r²SCAN+U run on trigonal LaCoTeO6 in P312, no. 149 finished: B0 = 155 GPa
r2SCAN run on monoclinic Zr2TiPd4As4 in Pm, no. 6 finished: electric field gradient Vzz at Ti = 2.73 ×10²¹ V/m², EFG asymmetry parameter η at the Ti site = 0.84, modulus of the titanium nuclear quadrupole coupling e²Qq/h = 16.3 MHz, highest Ti NQR frequency = 3.23 MHz
revM06 run on triclinic C4H20B4Cl2N2O6 in P-1, no. 2 finished: calculated energy band gap = 7.37 eV
PBEsol run on orthorhombic BaSrPt2Ge6 in Amm2, no. 38, ε_[001] = -1.5%, uniaxial (remark: without LO-TO splitting) finished: ω_max(Γ) = 238 cm^-1
r²SCAN+rVV10 run on hexagonal NaSrI3 in P-6, no. 174 finished: hole effective mass in the ab plane = 1.6 m0, hole mass parallel to the c-axis = 3.0 m0
r2SCAN run on HfMnZn2 in P63/mmc finished: ΔHf = -0.23 eV per atom
r2SCAN run on tetragonal Ga2MoO6 in P42/mnm, no. 136, calculated at 300 K finished: constant-volume volumetric heat capacity ρc_v = 3.00 MJ/(m³ K)
r2SCAN run on rhombohedral Lu3AlO6 in R-3, no. 148 finished: convex hull distance ΔE_hull = 33 meV atom⁻¹, cohesive energy of the solid = 7.07 eV per atom, volumetric mass density = 8.71 g/cm3
LDA run on tetragonal carbon dioxide in P43212, no. 96 finished: volume per atom = 7.3 Å³ per atom [expt.: CO2 (Pa-3): volume 14.82 Å³/atom (150 K, diffraction)]
DD-r²SCANH with spin-orbit coupling run on K2HgTe in Fm-3m finished: DD-r2SCANH minimum direct gap minus fundamental gap = 0.00 eV
HSE06 run on Cs2MnAuCl6 in I4/mmm finished: calculated energy band gap = 1.14 eV
r²SCAN+rVV10 run on LaCuTe2 in P2/m finished: volume per atom = 30.3 Å³ per atom
r2SCAN run on Mn3Si in Pmmn, (010) surface, ending in 2 Mn over MnSi finished: work function Φ = 3.74 eV
r2SCAN run on cubic double perovskite strontium ferromolybdate (331) surface, terminated by 2 O (out of SrO3), with SrO (out of SrO3) and Mo beneath finished: work function Φ = 3.87 eV
DD-r²SCANH run on solid hydrogen peroxide (HO) in P41212 finished: calculated energy band gap = 10.48 eV
r²SCAN and r²SCAN+rVV10 run on monoclinic Ga3AsTe2Se in Cm, no. 8 finished: max. polar LO freq. = 290 cm^-1
HSE12 run on monoclinic Sr3Ca3Co2CuAl3 in Cm, no. 8 finished: calculated energy band gap = 0.00 eV
r²SCAN+rVV10 run on triclinic C18H15N3O4 in P-1, no. 2 finished: effective electron mass at 7° to the [10−1] direction = 5.1 m0, effective electron mass at 15° to the [111] direction = 11 m0, electron effective mass m* along a direction tilted 24° from the reciprocal axis b* = 37 m0
r²SCAN+U run on chrysoberyl-type beryllium chromite (121) surface finished: valence band maximum below the vacuum level = 5.63 eV
r2SCAN run on BxNi1−xAs (x = 0.633) in F-43m, no. 216, random-alloy phase finished: volume per atom = 14.8 Å³ per atom
r2SCAN run on Mg2ZnTeO6 in R3, at 600 K finished: a-axis lattice thermal conductivity = 3.5 W m⁻¹ K⁻¹, lattice thermal conductivity along the b axis = 3.5 W m⁻¹ K⁻¹, κL along c = 3.2 W m⁻¹ K⁻¹
r2SCAN run on Sc6ZrSn in P4/mmm finished: ΔHf = -0.16 eV per atom
r2SCAN run on tetragonal BaMg2AgGa in I4mm, no. 107 finished: ρλ product along the least favorable axis = 20.6 ×10⁻¹⁶ Ω m²
r2SCAN run on tetragonal Sc2InSb in I-4m2, no. 119 finished: density of states at the Fermi level = 0.47 per eV per atom